r²SCAN run on ordered LaSn₂.₅Ge₀.₅ in I4mm finished: 5d-projected local density of states at the Fermi level per eV per lanthanum atom = 0.31, 4f-projected local density of states at the Fermi level per eV per lanthanum atom = 0.18, 5s-projected local density of states at the Fermi level per eV per tin atom = 0.045, 5p-projected local density of states at the Fermi level per eV per tin atom = 0.32, 4s-projected local density of states at the Fermi level per eV per germanium atom = 0.032, 4p-projected local density of states at the Fermi level per eV per germanium atom = 0.31
r²SCAN run on AlCa₂F₈ in C2/m, +1.5% [100]/[010] shear strain finished: DOS near E_F (about ±0.4 eV) = 1.053 states/eV per atom, strain energy E_s = 0.141 meV/atom, shear stress τ = 0.239 GPa
r²SCAN run on AgLa₂ in I4/mmm finished: volume scaling exponent of the magnetic moment = 1.01, bulk modulus = 37.1 GPa
HSEsol run on SnY₄Zn₃ in R-3m, (10-10)-oriented surface, 5.8 Å thick film (remark: doubtful: it includes the strain energy of another functional's geometry) finished: surface energy = 1.30 J/m²
HSE run on Zn2STe in I-42d finished: calculated E_g = 2.42 eV [measured: ZnS0.5Te0.5 (alloy): band gap = 2.36 eV]
PBEsol+SOC run on AuSnY in P6₃mc finished: TCR at 300 K = 0.35 % per K, 77 K resistivity = 9.4 micro-ohm cm, lowest 8 nm nanowire resistivity among the three axes at 300 K = 120 micro-ohm cm, current-weighted electron mean free path at 300 K = 29 nm, Drude momentum relaxation time at 300 K = 36 fs, κ_el at 300 K from the Wiedemann–Franz relation = 16 W m-1 K-1
vdW-DF2 run on PF5 in P63/mmc, at 1 GPa (remark: doubtful: the differences between the cells may be largely numerical noise or rounding) finished: lowest optical phonon frequency at Γ (imaginary shown as negative) = 87.40 1/cm
r²SCAN run on CoTiV₂ in Immm finished: Ti local moment = -0.21 Bohr magnetons, V local moment = -0.03 Bohr magnetons, Co local moment = 1.17 Bohr magnetons
r²SCAN run on Ni₃Te₂ in R32 finished: Im ε_inter at ħω = 0.5 eV = 44, Im ε_inter at ħω = 0.75 eV = 54, Im ε_inter at ħω = 1 eV = 45, Im ε_inter at ħω = 1.25 eV = 30, Im ε_inter at ħω = 1.5 eV = 30, Im ε_inter at ħω = 2 eV = 16
r²SCAN run on AsMo in P-6m2 finished: 4d-projected local density of states at the Fermi level per eV per molybdenum atom = 0.73, 4s-projected local density of states at the Fermi level per eV per arsenic atom = 0.006, 4p-projected local density of states at the Fermi level per eV per arsenic atom = 0.075
r²SCAN+rVV10 run on ClCsCu₂I₂ in P2₁/m finished: EFG tensor eigenvalue V_zz for Cs = 4.65 ×10²¹ V/m², asymmetry parameter of the electric field gradient at Cs = 0.07, Cs quadrupolar coupling constant C_Q (absolute value) = 0.386 MHz, highest-frequency Cs NQR line = 0.083 MHz, EFG tensor eigenvalue V_zz for Cu = -2.29 ×10²¹ V/m², asymmetry parameter of the electric field gradient at Cu = 0.79
Boltzmann equation in r²SCAN+rVV10 run on stannite CuGaSe₄Zn₂ in I-42m, temperature: 300 finished: average κ_lat (r2SCAN+vdW, 300 K) = 10.0 W m-1 K-1, κ_lat along the lowest-conductivity axis (T = 300 K, BTE, r²SCAN) = 9.80 W m-1 K-1, κ_L anisotropy (max/min) at 300 K from the r²SCAN phonon BTE = 1.06, average relative linewidth ⟨Γ/ω⟩ at 300 K from the r2SCAN phonon Boltzmann equation = 1.41 %, wave-like tunneling fraction of the lattice thermal conductivity at 300 K from the Boltzmann transport equation with r2SCAN = 1.71 %
r²SCAN run on β-BFe in Pnma finished: largest on-site spin moment (sphere-integrated) = 2.19 Bohr magnetons, energy difference E_non-AM − E_AM between the most stable non-altermagnetic and altermagnetic orders = -101 meV per magnetic atom [measured: ordered moment = 1.1 μB (for Fe, 4 K, magnetisation)]
r²SCAN run on Al₄Mo₂Sc in I4/mmm (remark: metallic, and in good metals electrons carry most of the heat) finished: κ_el at 300 K from the Wiedemann–Franz relation = 37 W m-1 K-1, Pugh ratio (K/G) = 1.54, speed of longitudinal sound waves = 7.41 km s⁻¹, speed of sound (transverse waves) = 4.37 km s⁻¹, mean sound speed = 4.85 km s⁻¹, T_Debye = 567 K, κ_ph,min = 1.4 W m-1 K-1
HSE run on α-quartz SiO2 in P3221, H on O's site finished: (+1/0) defect level above the top of the valence band = 5.01 eV, (+1/0) defect level below the bottom of the conduction band = 2.80 eV, (0/-1) defect level above the top of the valence band = 5.17 eV, (0/-1) defect level below the bottom of the conduction band = 2.64 eV
HLE17 run on WMoSe2S2 in P1 finished: directionally averaged hole effective mass (harmonic mean) = 0.959 mₑ
r²SCAN run on Ge₂O₇Tl₂ in P2₁/c finished: bulk modulus B = 108 GPa
r²SCAN run on FeZn2 in Cmcm finished: CIELAB lightness L* = 79, CIELAB red-green coordinate a* = 1, CIELAB b* (+ yellow, − blue) = 4, CIELAB chroma C* = 4
r²SCAN+D3(BJ)-ATM run on Cs2RbTlCl4 in I4/mmm, +2% uniaxial strain along [001] finished: strain energy E_s = 1.735 meV/atom, uniaxial stress σ (positive in tension) = 0.690 GPa
r²SCAN run on Mn2GaN in P63/mmc finished: volume = 12.0 Å³/atom
r²SCAN+U run on I₈PuRb₆ in R-3 finished: ΔH_f = -1.66 eV/atom
r²SCAN run on Br₃Li₁₃N₁₀P₄ in Fm-3m finished: ⟨V_Bader⟩(Li) = 3.3 Å^3, ⟨V_Bader⟩(P) = 3.6 Å^3, ⟨V_Bader⟩(N) = 17.7 Å^3, ⟨V_Bader⟩(Br) = 35.8 Å^3
r²SCAN+SOC run on tetragonal BiOI in P4/nmm, holes finished: absolute Seebeck coefficient S(T = 900 K) at doping level N = 1e+18 cm⁻³ = 808 μV K⁻¹, absolute Seebeck coefficient S(T = 900 K) at doping level N = 1e+19 cm⁻³ = 613 μV K⁻¹, absolute Seebeck coefficient S(T = 900 K) at doping level N = 1e+20 cm⁻³ = 415 μV K⁻¹, absolute Seebeck coefficient S(T = 900 K) at doping level N = 1e+21 cm⁻³ = 220 μV K⁻¹
r²SCAN+rVV10 run on CaNi₂Si in P6₃/mmc finished: calculated density = 4.66 g/cm³, formation energy with respect to competing phases = -19 meV/atom, cohesive energy = 4.74 eV/atom, DOS at E_F = 0.54 per eV per atom